First-principles data

[r²SCAN+rVV10] Ca2Sr2As2O [No. 139]: r2SCAN Boltzmann-transport lattice thermal conductivity κ_l along the best-conducting direction at room temperature = 4.70 W m-1 K-1
[r²SCAN+SOC] RbSeH·H2O [No. 36]: spin splitting ΔE_VB = 0.00 meV, valence-band spin-splitting strength α_v = 0.05 eV Å, spin splitting of the conduction band = 0.00 meV, linear spin-splitting coefficient of the conduction band = 0.05 eV Å
[PBEsol] cubic perovskite NbBaO3 [No. 221]: volume = 14 Å3/atom [observed: volume = 13.18 Å³/atom (diffraction)]
[r²SCAN+rVV10] BiY5Sb4 [No. 166]: mean imaginary dielectric constant ε₂ due to interband transitions at wavelengths of 800 to 2500 nm = 8.4
[r²SCAN+rVV10] C6H8CdN10S2 [No. 14]: VB1–VB2 splitting = 0.00 eV
[r²SCAN+rVV10] Tl2UGeSe4 [P2/m]: principal EFG component V_zz at the Ge site = 1.79 ×10²¹ V/m², quadrupole asymmetry parameter for germanium = 0.63, Ge quadrupolar coupling magnitude = 8.49 MHz, position of the highest-frequency peak in the germanium NQR spectrum = 1.37 MHz
[r²SCAN+rVV10] Ta4PdCo2S12 [No. 12]: C11 = 43.6 GPa, C12 = 14.7 GPa, C13 = 17.0 GPa, C22 = 197 GPa, C23 = 20.9 GPa, C33 = 146 GPa
[r2SCAN] Ti4AlPN2 [P-6m2]: ⟨q_Bader⟩(Ti) = 1.49 e, ⟨q_Bader⟩(Al) = -0.85 e, ⟨q_Bader⟩(P) = -1.36 e, ⟨q_Bader⟩(N) = -1.88 e
[r2SCAN] BaGe4O9 [P321], at 600 K: phononic part of the thermal conductivity = 2.0 W m-1 K-1, isotopically pure lattice thermal conductivity = 2.0 W m-1 K-1, κ_L at 100 nm grain size = 1.8 W m-1 K-1, lattice thermal diffusivity α_L = 0.71 mm²/s, C_V per unit volume = 2.81 MJ/(m³ K), anharmonic phonon line width in % of frequency (heat-capacity-weighted average) = 3.0
[r2SCAN] Zn5AuCo [No. 123]: C11 = 116 GPa, C12 = 91.7 GPa, C13 = 103 GPa, C33 = 170 GPa, C44 = 62.8 GPa, C66 = 69.3 GPa
[r2SCAN] KCa2TcN4 [Pmn21]: density of states effective mass for electrons = 6.3 m₀, effective DOS N_c (T = 300 K) = 4e+20 cm⁻³, energy offset of the second conduction band from the first = 0.00 eV, m_h* = 9.0 m₀, m*_DOS,h = 8.6 m₀, valence band effective density of states N_v at room temperature = 6.4e+20 cm⁻³
[r2SCAN] MnVAs [No. 129]: Mn quadrupolar coupling magnitude = 30.5 MHz, position of the highest-frequency peak in the manganese NQR spectrum = 9.15 MHz, principal EFG component V_zz at the As site = -5.54 ×10²¹ V/m², quadrupole asymmetry parameter for arsenic = 0.00, As quadrupolar coupling magnitude = 41.7 MHz, position of the highest-frequency peak in the arsenic NQR spectrum = 20.8 MHz
[r²SCAN+rVV10] cadmium monosulfide(10-10) slab [No. 186], CdS-terminated, with CdS beneath, from the bulk band edges: surface electron affinity χ = 5.0 eV [observed: CdS (wurtzite, P63mc): surface electron affinity = 4.73 eV]
[r²SCAN+U] CrYTeO6(10-10) slab [No. 163], terminated by Cr (out of CrTe), with a half-occupied layer of O, a half-occupied layer of O, Te (out of CrTe) and Y2O4 beneath: perpendicular relaxation of the outermost chromium atoms away from the slab's central plane = -0.25 Å
[r2SCAN] AlCu2(11-20) slab [No. 178]: surface energy = 1.4 J m-2
[HSE06] AlMnSi [No. 62]: electronic part of the relative permittivity (ε_el) = 16.8, index of refraction = 4.10, optical birefringence = 0.047, sub-bandgap reflectance = 0.369, clamped-ion polarisability = 7.13 Å³ per formula unit
[PBEsol] pyrite-type iridium disulphide: bulk modulus B = 188 GPa
[r2SCAN] Mg4In15Ga [P4/mmm]: In 5s orbital occupancy per atom = 1.3, centroid of the occupied In 5s PDOS (E_F = 0) = -4.87 eV, In 5p orbital occupancy per atom = 2.0, centroid of the occupied In 5p PDOS (E_F = 0) = -3.52 eV, Ga 4s orbital occupancy per atom = 1.5, centroid of the occupied Ga 4s PDOS (E_F = 0) = -4.76 eV
[r2SCAN] Ga3SiCN3 [P3m1], temperature: 300: r2SCAN Boltzmann-transport lattice thermal conductivity κ_l along the best-conducting direction at room temperature = 179.52 W m-1 K-1, lattice contribution to the thermal conductivity at room temperature (directional average, single isotope per element, r2SCAN + BTE) = 181.02 W m-1 K-1, four-phonon (4ph) share of scattering among the phonons responsible for heat transport at room temperature from the Peierls–Boltzmann equation in r2SCAN = 3.0 %, r2SCAN BTE mean free path Λ_50 at 50% thermal conductivity accumulation at room temperature = 487.2 nm, lattice contribution to the thermal conductivity along a at room temperature (Boltzmann transport, r2SCAN functional) = 179.52 W m-1 K-1, b-axis lattice thermal conductivity at room temperature from the Boltzmann transport equation with r2SCAN = 179.52 W m-1 K-1
[r²SCAN+rVV10] C11H6Fe3N2O8S2 [No. 2]: avg. Bader vol. (Fe) = 9.3 Å3, avg. Bader vol. (C) = 9.4 Å3, avg. Bader vol. (O) = 19.4 Å3, avg. Bader vol. (N) = 14.5 Å3, avg. Bader vol. (H) = 5.3 Å3, avg. Bader vol. (S) = 24.8 Å3
[HSE06] carbon [No. 227], aluminum–vacancy pair (remark: Al_C–v_C(-3) may not be converged): transition level ε(-3/-2) measured from the VBM = 3.68 eV, transition level ε(-3/-2) measured down from the CBM = 1.62 eV
[r²SCAN+rVV10] amorphous Al20.9Y9.3Si6.6B1.9O61.3 (remark: a learned potential made the glass): specific mass = 3.54 g/cc
[r2SCAN] ScSr2F7 [No. 14]: shear modulus G = 37.9 GPa, Young's modulus = 97.7 GPa, ν = 0.29, volumetric mass density = 4.31 g/cc, inverse volume compressibility = 76.0 GPa, universal elastic anisotropy (A_U) = 0.23
[r²SCAN, with independent particles] MgPt3 [Pm-3m]: extinction coefficient κ of the film at a wavelength of 365 nm = 2.94, optical constant n of the film at a wavelength of 365 nm = 1.68
[r²SCAN+rVV10 shifted to the HSE06 gap] YBrCl2 [C2/m]: long-wavelength refractive index = 1.78, electronic part of the relative permittivity (ε_el) = 3.15, 589 nm refractive index = 1.81, long-wavelength refractive-index anisotropy = 0.047, birefringence value (Δn) at λ = 589 nm = 0.053, Abbe number = 33
[HSE06] MnNb4 [No. 87], (001)-plane biaxial strain: +3%: lowest optical phonon frequency at Γ (imaginary shown as negative) = 149.8 cm⁻¹
[r2SCAN] MgNi4Zn5 [P4/mmm]: CIE L* = 79, a* coordinate in CIELAB color space = 2, yellowness (b*) = 11, CIELAB chroma = 12
[r2SCAN] SnAl5Sr5 [No. 187], neutral interstitial boron, supercell of 44 atoms: density of states N(E) averaged over approximately E_F ± 0.4 eV = 0.325 states/eV per atom
[LDA (VWN)] Li2ThSr2S5 [No. 12]: calculated bandgap energy = 1.5 eV
[r²SCAN+U] YMn2AlO2(BO3)2 [Pc]: C46 = -5.0 GPa
[r2SCAN] Sn4Na15 [No. 220]: plasma frequency ω_p = 1.01 eV, Fermi velocity v_F (rms) = 1.35 ×10⁵ m/s, ρλ = 73.0 ×10⁻¹⁶ Ω m²
[r2SCAN] V2FeSe4 [No. 8], absolute temperature 600 K: median mean free path of heat carriers = 11 nm, median heat-carrier speed = 2.4 km s⁻¹, median phonon lifetime (heat-carrying modes) = 3.9 ps